| crystal | symmetry | case | lab value | theory | result |
|---|---|---|---|---|---|
| NiPtF6 | Fm-3m | - | - | HSE06 | computed direct band gap 3.82 eV; computed band gap in the presence of spin-orbit coupling 3.59 eV |
| ScBO3 (scandium orthoborate) | #15 | - | - | HSE06 | computed direct band gap 6.29 eV |
| Pb2GeBr6 | #162 | - | - | HSE06 | computed direct band gap 2.96 eV; computed band gap in the presence of spin-orbit coupling 2.61 eV; computed min. direct gap (incl. SOC) 2.61 eV |
| GaSbSe | #164 | - | - | r2SCAN+rVV10 | computed direct band gap 0.10 eV |
| C7H4OCl2 | #4 | - | - | r2SCAN+rVV10 | computed direct band gap 2.84 eV |
| dolomite-type barium titanium borate | #148 | - | - | GW (G0W0@r2SCAN) | computed direct band gap 5.00 eV; QP renormalization factor Z_VBM 0.75; renormalisation factor Z at the conduction-band minimum 0.73; computed band gap in the presence of spin-orbit coupling 5.00 eV; computed min. direct gap (incl. SOC) 5.00 eV |
| C10H14O4Pd | #14 | - | - | HSE06 | computed direct band gap 3.84 eV; computed band gap in the presence of spin-orbit coupling 3.83 eV |
| Fr2Cd2O3 | C2/m | - | - | HSE06 | computed direct band gap 1.99 eV; computed band gap in the presence of spin-orbit coupling 1.95 eV; computed min. direct gap (incl. SOC) 1.95 eV |
| K2Ce(PO4)2 | #141 | - | K2Ce(PO4)2 (P21/c): band gap 2.46 eV (optical absorption) | r2SCANh | computed direct band gap 2.77 eV |
| CaV2O6 (calcium metavanadate) | #12 | - | - | GW (G0W0@r2SCAN) | computed direct band gap 5.20 eV; QP renormalization factor Z_VBM 0.73; renormalisation factor Z at the conduction-band minimum 0.73 |
| RbCuMnSe2 | #119 | - | - | HSE06 | computed direct band gap 2.63 eV |
| CdCl2 (cadmium dichloride) | #166 | geometry from r2SCAN plus rVV10 nonlocal correlation | band gap 6.4 eV (single crystal, near-normal-incidence reflectance) | an optimally tuned hybrid with spin-orbit coupling | computed direct band gap 6.69 eV |
| PbCeV2O8 | #119 | - | - | HSE06 | computed direct band gap 1.75 eV; computed band gap in the presence of spin-orbit coupling 1.52 eV; computed min. direct gap (incl. SOC) 1.56 eV |
| Cs2SrMgF6 | #123 | - | - | HSE06 | computed direct band gap 8.66 eV; computed band gap in the presence of spin-orbit coupling 8.59 eV |
| Na2NbOF5 | #8 | - | - | HSE06 | computed direct band gap 6.31 eV; computed band gap in the presence of spin-orbit coupling 6.30 eV |
| PbPtTiO6 | #163 | - | - | HSE06 | computed direct band gap 1.77 eV; computed band gap in the presence of spin-orbit coupling 1.68 eV; computed min. direct gap (incl. SOC) 1.68 eV |
| NiMnO2F2 | P2/c | - | - | GW (G0W0@r2SCAN) | computed direct band gap 3.11 eV; computed band gap in the presence of spin-orbit coupling 2.97 eV; QP renormalization factor Z_VBM 0.67; renormalisation factor Z at the conduction-band minimum 0.68 |
| NbVO5 | #14 | - | - | HSE06 | computed direct band gap 3.39 eV; computed band gap in the presence of spin-orbit coupling 3.39 eV |
| BaVS3 (barium vanadium trisulfide) | #62 | - | - | r²SCAN | computed direct band gap 0.86 eV |
| FeSc(AsO4)2 | #119 | - | - | HSE06 | computed direct band gap 3.87 eV |
| K2NiVSe4 | Fddd | - | - | HSE06 | computed direct band gap 1.83 eV |
| Han purple (BaCuSi2O6) | #139 | - | - | HSE06 | computed direct band gap 4.33 eV; crystallographic density Dx 4.19 g/cm³; energy above the convex hull of competing phases 7 meV atom⁻¹ |
| CsSbS2 | #14 | geometry from r2SCAN plus rVV10 nonlocal correlation | - | G0W0@HSE06 | computed direct band gap 3.46 eV |
| K2CeTeO6 | #225 | - | - | r²SCAN | computed direct band gap 1.93 eV; computed band gap in the presence of spin-orbit coupling 1.85 eV |
| AmO2(IO3)2 | #14 | - | - | HSE06 | computed direct band gap 2.99 eV |
| BiSnF5 | #8 | - | - | HSE06 | computed direct band gap 4.52 eV; computed band gap in the presence of spin-orbit coupling 3.51 eV; computed min. direct gap (incl. SOC) 3.63 eV |
| C18H15Cl2NO3 | #2 | - | - | HSE06 | computed direct band gap 3.44 eV; computed band gap in the presence of spin-orbit coupling 3.27 eV |
| Ga2SnTe | #122 | - | - | HSEsol | computed direct band gap 0.71 eV; computed band gap in the presence of spin-orbit coupling 0.50 eV; crystallographic density Dx 5.50 g/cm³; energy above the convex hull of competing phases 35 meV atom⁻¹ |
| CoCrWO6 | #102 | - | - | HSE06 | computed direct band gap 2.36 eV; computed band gap in the presence of spin-orbit coupling 2.16 eV |
| ordered Ba0.5Sr0.5Si2 | #20 | - | - | HSE06 | computed direct band gap 0.22 eV; computed band gap in the presence of spin-orbit coupling 0.09 eV; computed min. direct gap (incl. SOC) 0.21 eV |
| YAgSe2 | #19 | - | - | HSE06 | computed direct band gap 2.05 eV; computed band gap in the presence of spin-orbit coupling 2.05 eV |
| La2AuAlSe5 | #36 | - | - | HSE06 | computed direct band gap 1.84 eV; computed band gap in the presence of spin-orbit coupling 1.75 eV; computed min. direct gap (incl. SOC) 1.76 eV |